Co3(AsO4)2 [I-4] by HSE06 => theoretical Eg^dir 3.49 eV
C4H12AgNSe5 [Cc] by r2SCAN+rVV10 => theoretical Eg^dir 1.29 eV
K2CuGa3Se6 [C2/c, no. 15] by r2SCANh => theoretical Eg^dir 2.28 eV
Mg3MnO4 [Pm-3m] by r2SCAN+U => theoretical Eg^dir 2.94 eV
Cs2AgNbS4 [Fddd, no. 70] by HSE06 => theoretical Eg^dir 3.27 eV, theoretical E_gap with SO coupling 3.16 eV
phosgenite-type Pb2(CO3)Br2 by HSE06 => theoretical Eg^dir 3.73 eV, theoretical E_gap with SO coupling 3.21 eV, theoretical minimum vertical band gap in the presence of SOC 3.21 eV
Ca2LaPtO6 [P21/c, no. 14] by HSE06 => theoretical Eg^dir 1.01 eV
Cs2BeCrSe4 [Fddd, no. 70] by HSE06 => theoretical Eg^dir 1.51 eV
SrB6 [Pm-3m, no. 221] by HSEsol => theoretical Eg^dir 0.33 eV [measured: band gap = 1.0 eV (cubic hexaboride (CaB6 type), 20 K, ARPES)]
Sr3FeRhO6 [R-3c] by HSE06 => theoretical Eg^dir 2.73 eV
ZnScNb2N5 [P2/m, no. 10] by r2SCAN+rVV10 => theoretical Eg^dir 1.75 eV
Rb2AgNbSe4 [Fddd, no. 70] by HSE06 => theoretical Eg^dir 2.65 eV, theoretical E_gap with SO coupling 2.59 eV